B2 NiAl (Pm-3m): theory against experiment

### Young's modulus
| source | value | notes |
|---|---|---|
| experiment | 183.1 GPa | ultrasonic pulse-echo |
| experiment | 206 GPa | B2 |
| experiment | 188 GPa | polycrystal, 298 K |
| experiment | 190 GPa | - |
| PBE0 | 229 GPa | calculated |
| PET-MAD-S 1.6 (machine-learned potential) | 189.4 GPa | calculated |
| DFT (PBE) | 186.9 GPa | calculated |
| r²SCANh | 231 GPa | calculated |
| r²SCAN+D3 | 231 GPa | calculated |
| B3LYP | 191 GPa | calculated |
| RPBE | 180 GPa | calculated |
| vdW-DF3-opt2 | 194 GPa | calculated |
| DFT (r2SCAN) | 219 GPa | calculated |
| DFT (PBEsol) | 205.8 GPa | calculated |
| PET-OMat-S (machine-learned potential) | 190.8 GPa | calculated |
| DFT-LDA | 217 GPa | calculated |
| hybrid DFT (HSE06) | 213 GPa | calculated |
| LAK | 203 GPa | calculated |

### Resistivity at 300 K
| source | value | notes |
|---|---|---|
| experiment | 9.8 μΩ cm | 295 K |
| DFT (PBEsol) | 5.55 μΩ cm | calculated |
| DFT (r2SCAN) | 5.48 μΩ cm | calculated |
| phonons alone in r²SCAN, at 300 K | 5.48 μΩ cm | calculated |

### C12
| source | value | notes |
|---|---|---|
| experiment | 143 GPa | B2, single crystal, 298 K |
| experiment | 135.4 GPa | single crystal |
| hybrid DFT (HSE06) | 140 GPa | calculated |
| optB88-vdW | 131 GPa | calculated |
| vdW-DF3-opt2 | 142 GPa | calculated |
| DFT-LDA | 158.2 GPa | calculated |
| OFR2 | 149 GPa | calculated |
| DFT (PBE) | 136.8 GPa | calculated |
| DFT (r2SCAN) | 150 GPa | calculated |
| revPBE | 131 GPa | calculated |
| r²SCAN+rVV10 | 150.4 GPa | calculated |
| PBE0 | 134 GPa | calculated |
| optB86b-vdW | 142 GPa | calculated |
| RPBE | 128 GPa | calculated |
| DFT (PBEsol) | 148.2 GPa | calculated |
| BEEF-vdW | 133 GPa | calculated |

### C11
| source | value | notes |
|---|---|---|
| experiment | 212 GPa | B2, single crystal, 298 K |
| rSCAN | 225.5 GPa | calculated |
| optB88-vdW | 205.4 GPa | calculated |
| rVV10 | 208 GPa | calculated |
| PW91 | 205.3 GPa | calculated |
| PBE+D3 | 227 GPa | calculated |
| PBE0 | 249 GPa | calculated |
| EAM (force field) | 104.2 GPa | calculated |
| DFT-LDA | 239.4 GPa | calculated |
| rev-vdW-DF2 | 210.5 GPa | calculated |
| hybrid DFT (HSE06) | 234 GPa | calculated |
| DFT (r2SCAN) | 234 GPa | calculated |
| DFT (PBEsol) | 223.8 GPa | calculated |
| DFT (PBE) | 204.7 GPa | calculated |
| MEAM (force field) | 202 GPa | calculated |

### Melting point
| source | value | notes |
|---|---|---|
| experiment | 1682 °C, or 1955 K | B2, DTA |
| experiment | 1912 K | - |
| experiment | 1911 K | - |
| DFT (r2SCAN) | 2062 K | calculated |
| PET-OMat, by thermodynamic integration, by a universal potential | 1874 K | calculated |

### Poisson's ratio
| source | value | notes |
|---|---|---|
| experiment | 0.31 | CsCl type (B2) |
| experiment | 0.313 | 298 K |
| experiment | 0.307 | - |
| AM05 | 0.301 | calculated |
| PET-OMat-S (machine-learned potential) | 0.298 | calculated |
| PBE0 | 0.279 | calculated |
| OFR2 | 0.301 | calculated |
| DFT (r2SCAN) | 0.295 | calculated |
| DFT-LDA | 0.304 | calculated |
| DFT (PBEsol) | 0.302 | calculated |
| rSCAN | 0.305 | calculated |
| revPBE | 0.302 | calculated |
| DFT (PBE) | 0.304 | calculated |
| r²SCAN0 | 0.274 | calculated |
| hybrid DFT (HSE06) | 0.293 | calculated |
| PET-OMAD-S (machine-learned potential) | 0.325 | calculated |
| PW91 | 0.307 | calculated |

### Lattice constant a
| source | value | notes |
|---|---|---|
| experiment | 2.887 Å | B2 |
| experiment | 2.88 Å | CsCl type, 298 K |
| experiment | 2.881 Å | B2 |
| experiment | 2.86 Å | CsCl type |
| RPBE | 2.916 Å | calculated |
| revPBE | 2.91 Å | calculated |
| hybrid DFT (HSE06) | 2.866 Å | calculated |
| OFR2 | 2.859 Å | calculated |
| DFT-LDA | 2.836 Å | calculated |
| vdW-DF-cx | 2.87 Å | calculated |
| DFT (r2SCAN) | 2.862 Å | calculated |
| DFT (PBE) | 2.893 Å | calculated |
| HSEsol | 2.844 Å | calculated |
| MS2 | 2.862 Å | calculated |
| BEEF-vdW | 2.901 Å | calculated |
| PBE0 | 2.866 Å | calculated |
| DFT (PBEsol) | 2.862 Å | calculated |
| rev-vdW-DF2 | 2.879 Å | calculated |

### Formation energy
| source | value | notes |
|---|---|---|
| experiment | -117.6 kJ/mol, or -0.60927 eV/atom | formation enthalpy, 298 K, solid alloy from solid Ni and Al |
| experiment | -118.4 kJ/mol, or -0.6136 eV/atom | formation enthalpy, cubic, 298 K |
| DFT-LDA | -0.705 eV/atom | calculated |
| vdW-DF2 | -0.633 eV/atom | calculated |
| r²SCAN0 | -0.675 eV/atom | calculated |
| PBE0 | -0.733 eV/atom | calculated |
| DFT (PBEsol) | -0.675 eV/atom | calculated |
| BLYP | -0.64 eV/atom | calculated |
| hybrid DFT (HSE06) | -0.718 eV/atom | calculated |
| DFT (r2SCAN) | -0.676 eV/atom | calculated |
| BEEF-vdW, with its ensemble's spread | -0.659 eV/atom | calculated |
| HSEsol | -0.756 eV/atom | calculated |
| DFT (PBE) | -0.657 eV/atom | calculated |
| PET-OMATPES (a learned potential that was trained on r²SCAN), at its own relaxed structure and not DFT's | -0.678 eV/atom | calculated |
| PBE+D3 | -0.692 eV/atom | calculated |
| r²SCAN-L | -0.644 eV/atom | calculated |

### Heat capacity at 300 K
| source | value | notes |
|---|---|---|
| experiment | 45.9 J/(mol K) | heat capacity, 300 K |
| experiment | 10.984 cal/(mol K) | heat capacity, 298 K |
| PET-OMAD-S (machine-learned potential) | 45.9 J/(K mol NiAl) | calculated |
| r²SCAN, quasi-harmonic to first order, at constant pressure, with the electrons' part, if any | 45.8 J/(K mol NiAl) | calculated |
| DFT (PBE) | 46.48 J/(K mol NiAl) | calculated |
| DFT (r2SCAN) | 45.56 J/(K mol NiAl) | calculated |
| DFT-LDA | 45.66 J/(K mol NiAl) | calculated |
| DFT (PBEsol) | 45.88 J/(K mol NiAl) | calculated |
| first-order quasi-harmonic phonons in HSE06 (with r²SCAN's k-mesh correction) | 46 J/(K mol NiAl) | calculated |
| PBEsol, quasi-harmonic to first order, at constant pressure, with the electrons' part, if any | 46 J/(K mol NiAl) | calculated |